First-principles data

- Ga9Pt2Y3 (space group Immm), neutral V_Ga, 2d site (0.5, 0, 0.5), under Ga-rich conditions: r2SCAN variation of the total magnetic moment 0.0 μB
- CdK2O7P2 (space group C2/c): r2SCAN ratio of bulk to shear moduli (K/G) 2.08, longitudinal wave speed c_L 5.20 km s⁻¹, shear-wave speed c_s 2.81 km s⁻¹, average speed of sound 3.14 km s⁻¹, Debye temperature (Θ_D) 389 K, minimal lattice thermal conductivity (k_min) 1.0 W m-1 K-1
- AtB12H12Rb3 (space group R-3m): r2SCAN valence-band separation E_v1 − E_v2 0.00 eV
- Ir (111)/MoSi2 (001) junction: r2SCAN+rVV10 W_sep 4.84 J/m², shortest interatomic distance across the interface 2.34 Å, work function of the film minus that of the substrate 1.04 eV
- C15H15N3O2 (space group P-1), under 3 GPa: rVV10 average volume per atom 7.9 Å³ per atom; vs measured: C15H15N3O2 (P-1) at ambient pressure: volume 9.46 Å³/atom (120 K, diffraction)
- CsCu3Dy2S5 (space group Cmcm): r2SCAN (remark: has imaginary modes) ε_∞ 7.03, refractive index n 2.65, optical anisotropy Δn 0.085, reflectivity below the band gap 0.204, α_el 37.1 Å³ per formula unit, highest longitudinal-optic (LO) polar mode frequency 352 1/cm
- α-magnesium silver antimonide: HSE06 computed direct band gap 0.78 eV
- PtS4Sn (space group Imma), with the lattice vectors of SnPtSe4: LDA computed direct band gap 1.093 eV
- AsPO4 (space group Pnma), at 300 K: r2SCAN+rVV10 median velocity of phonons carrying heat along the worst-conducting direction 1.7 km s⁻¹, median phonon scattering time for heat-carrying modes in the direction of poorest heat conduction 9.4 ps
- H3LiO2 (space group C2/m), under biaxial strain of -0.75% in the (001) plane: rev-vdW-DF2 (remark: doubtful) harmonic mean of the directional hole effective masses 3.330 m₀
- paramelaconite (Cu4O3): HSE06 maximum absolute site-projected moment within Cu spheres 0.70 μB, maximum absolute site-projected moment within O spheres 0.14 μB; vs measured: ordered moment 0.46 μB (for Cu, on Cu²⁺, the only magnetic site, by neutron diffraction, on a natural single crystal)
- CoPd (space group P4/mmm): r2SCAN Drude plasma frequency 6.91 eV, root-mean-square Fermi velocity 5.90 ×10⁵ m/s, ρ_0 × λ 7.33 ×10⁻¹⁶ Ω m², smallest principal plasma frequency 6.64 eV, highest plasma frequency ω_p in any direction 7.05 eV, ρλ product along the best axis 6.82 ×10⁻¹⁶ Ω m²